formula; space group; system; theory; result; experimental value
NbZr2CN2; P3m1; -; GGA-PBEsol; "stiffness matrix element C33 465.4 GPa; stiffness matrix element C44 207.3 GPa; free-carrier plasma energy averaged over all directions 6.498 eV; basal-plane Drude plasma energy ħω_p 6.602 eV; c-axis Drude plasma frequency 6.287 eV; ρ0λ averaged over transport directions 9.358 10⁻¹⁶ Ω m²"; -
hexagonal MoZr3N4; P-6m2; -; GGA-PBEsol; "stiffness matrix element C33 504.1 GPa; stiffness matrix element C44 96.36 GPa; Poisson's ratio (Hill) 0.322; vL (polycrystal) 7.422 km s⁻¹; S-wave velocity of the polycrystalline material 3.800 km s⁻¹; Debye temperature (elastic) 566.0 K"; -
SrHgO2; R-3m; -1.5% biaxial strain in the (0001) plane; GGA-PBEsol; "stiffness matrix element C33 210.6 GPa; stiffness matrix element C44 3.89 GPa; strain energy Es 2.581 meV/atom; direction-averaged in-plane stress σip (positive for tension) -1.334 GPa; Poisson's ratio (Hill) 0.402"; -
lonsdaleite (C); P63/mmc; -; GGA-PBEsol; "stiffness matrix element C33 1338 GPa; stiffness matrix element C44 462.5 GPa; Poisson's ratio (Hill) 0.076; empirical Vickers hardness estimate 80.56 GPa; vL (polycrystal) 18.13 km s⁻¹; S-wave velocity of the polycrystalline material 12.29 km s⁻¹"; "C (diamond, Fd-3m): Poisson's ratio = 0.07 (298 K), longitudinal speed of sound = 18.299 km/s, transverse speed of sound = 12.8 km/s; C60 (fcc three-dimensional polymer): Vickers hardness = 70 GPa (high-pressure high-temperature polymerized, lattice constant 12.9 A)"
tetragonal HfZr2TiN4; I-4m2; -; GGA-PBEsol; "stiffness matrix element C33 598.9 GPa; stiffness matrix element C44 130.9 GPa; Poisson's ratio (Hill) 0.247; vL (polycrystal) 7.598 km s⁻¹; S-wave velocity of the polycrystalline material 4.401 km s⁻¹; Debye temperature (elastic) 650.9 K"; -
NaInSe2; R-3m; -; GGA-PBE; "stiffness matrix element C33 56.62 GPa; stiffness matrix element C44 19.77 GPa; Poisson's ratio (Hill) 0.243; vL (polycrystal) 3.757 km s⁻¹; S-wave velocity of the polycrystalline material 2.190 km s⁻¹; Debye temperature (elastic) 246.6 K"; -
hexagonal CdS; -; -; GGA-PBEsol; "stiffness matrix element C33 95.74 GPa; stiffness matrix element C44 15.00 GPa; Poisson's ratio (Hill) 0.372; vL (polycrystal) 4.187 km s⁻¹; S-wave velocity of the polycrystalline material 1.893 km s⁻¹; Debye temperature (elastic) 217.8 K"; C33 = 93.7 GPa (300 K), C44 = 14.7 GPa (hexagonal, single crystal, 293 K, ultrasonic), Poisson's ratio = 0.38 (hexagonal, polycrystal, 293 K), longitudinal speed of sound = 4.5 km/s (300 K), transverse speed of sound = 1.84 km/s (wurtzite), Debye temperature = 215 K (hexagonal)
3R-ScCuO2; -; -; GGA-PBEsol; "stiffness matrix element C33 392.4 GPa; stiffness matrix element C44 18.80 GPa; Poisson's ratio (Hill) 0.359; vL (polycrystal) 6.741 km s⁻¹; S-wave velocity of the polycrystalline material 3.162 km s⁻¹; Debye temperature (elastic) 455.4 K"; -
chalcopyrite AgGaSe2; I-42d; -; GGA-PBEsol; "stiffness matrix element C33 71.31 GPa; stiffness matrix element C44 23.55 GPa; Poisson's ratio (Hill) 0.361; vL (polycrystal) 3.864 km s⁻¹; S-wave velocity of the polycrystalline material 1.804 km s⁻¹; Debye temperature (elastic) 208.8 K"; C33 = 70.7 GPa (inelastic neutron scattering), C44 = 21.2 GPa (inelastic neutron scattering), Debye temperature = 156 K (chalcopyrite)
delafossite CuInO2; -; -; GGA-PBEsol; "stiffness matrix element C33 336.6 GPa; stiffness matrix element C44 17.56 GPa; Poisson's ratio (Hill) 0.376; vL (polycrystal) 5.370 km s⁻¹; S-wave velocity of the polycrystalline material 2.394 km s⁻¹; Debye temperature (elastic) 336.1 K"; -
NbWAlC; P63mc; -; GGA-PBEsol; "stiffness matrix element C33 340.1 GPa; stiffness matrix element C44 158.7 GPa; Poisson's ratio (Hill) 0.236; vL (polycrystal) 6.300 km s⁻¹; S-wave velocity of the polycrystalline material 3.703 km s⁻¹; Debye temperature (elastic) 511.2 K"; -
InCuS2; P3m1; -; GGA-PBEsol; "stiffness matrix element C33 139.9 GPa; stiffness matrix element C44 12.91 GPa; Poisson's ratio (Hill) 0.405; vL (polycrystal) 4.506 km s⁻¹; S-wave velocity of the polycrystalline material 1.801 km s⁻¹; Debye temperature (elastic) 228.0 K"; InCuS2 (chalcopyrite, I-42d): Debye temperature = 273 K (low-temperature limit, T to 0 K)
rhombohedral RuGa; R-3m; -; GGA-PBEsol; "stiffness matrix element C33 399.1 GPa; stiffness matrix element C44 92.29 GPa; Poisson's ratio (Hill) 0.305; vL (polycrystal) 5.882 km s⁻¹; S-wave velocity of the polycrystalline material 3.115 km s⁻¹; Debye temperature (elastic) 436.8 K"; -
trigonal Ca3Bi2; P-3m1; -; GGA-PBEsol; "stiffness matrix element C33 31.69 GPa; stiffness matrix element C44 21.99 GPa; Poisson's ratio (Hill) 0.308; vL (polycrystal) 3.132 km s⁻¹; S-wave velocity of the polycrystalline material 1.651 km s⁻¹; Debye temperature (elastic) 169.9 K"; -
tetragonal SrRh2P2; I4/mmm; -; GGA-PBEsol; "stiffness matrix element C33 98.15 GPa; stiffness matrix element C44 26.79 GPa; Poisson's ratio (Hill) 0.303; vL (polycrystal) 4.820 km s⁻¹; S-wave velocity of the polycrystalline material 2.562 km s⁻¹; Debye temperature (elastic) 326.3 K"; -
tetragonal GaAlN2; P4/mmm; ε_biax = +2.4% in the (001) plane; GGA-PBEsol; "stiffness matrix element C33 444.6 GPa; stiffness matrix element C44 253.0 GPa; strain energy Es 12.18 meV/atom; direction-averaged in-plane stress σip (positive for tension) 8.764 GPa; Poisson's ratio (Hill) 0.195; vL (polycrystal) 8.817 km s⁻¹"; -